DFT results

| formula | space group | case | method | remark | result | measured |
|---|---|---|---|---|---|---|
| Pt3Li2 | R-3m | - | DFT (r2SCAN) | - | line resistivity at 8 nm linewidth and 300 K (square cross-section, r2SCAN) 7.3 μΩ·cm | - |
| MnK3H5 | I4/mcm | - | DFT (r2SCAN) | - | density 1.79 g/cm³; cohesive energy (E_coh) 2.18 eV per atom | - |
| sodium-doped CuGaO2 containing 35 mol% CuScO2, with a dopant concentration of 10^16 cm⁻³, after growth in 10^0 bar of hydrogen at 960 °C, copper share 0.6 and anion share 0.5 followed by annealing at 500 °C | - | - | r2SCAN | hydrogen from H2 or its compound with the anion, whichever gives it the lower chemical potential | log₁₀(compensating charge density/cm⁻³) 15.38 | - |
| L12 InAg3 | - | -1% equibiaxial strain in (001) | DFT (PBEsol) | doubtful: the k-mesh, or the interpolation on it, may be too coarse | volume 17.8 A^3/atom | unstrained InAg3 (Pm-3m): volume 17.79 Å³/atom (diffraction) |
| Ge2ON2 | Cmc2_1 | - | DFT (PBE) | - | density 4.40 g/cm³; formation energy with respect to competing phases -19 meV atom⁻¹; cohesive energy (E_coh) 4.73 eV per atom | - |
| Li3Pt2Bi2 | I-42d | - | r2SCAN+rVV10 | - | net magnetization 0.00 μB per atom | - |
| KCl3 | P2/m | - | DFT (r2SCAN) | - | calculated smallest direct band-gap energy Eg,dir 2.38 eV | - |
| Mg2SrN2 | P6_3/mmc | - | r2SCAN+rVV10 | - | conduction-band effective mass 0.24 m₀ | - |
| ZnGeN2 | R-3m | under biaxial strain of +2.4% in the (0001) plane, other dimensions fixed | DFT (PBEsol) | - | hole conductivity effective mass (directional harmonic mean) 0.639 m₀; strain energy 16.98 meV atom⁻¹; average in-plane stress (tensile positive) 12.17 GPa | - |
| Ta3LiN4 | Pnnm | - | DFT (r2SCAN) | - | net magnetization 0.00 μB per atom | - |
| B2O3 | I-43d | - | DFT (r2SCAN) | - | net magnetization 0.00 μB per atom | - |
| AlCuAu2 | I-4m2 | - | DFT (PBEsol) | - | frequency of the lowest Γ-point optical mode (negative values denote imaginary frequencies) 82.93 cm^-1; phonon-limited in-plane resistivity ρab at 300 K 9.639 μΩ·cm; phonon contribution to the c-axis resistivity at 300 K 14.82 μΩ·cm; electron-phonon coupling parameter 0.395; electronic mean free path at T = 300 K 11.90 nm | - |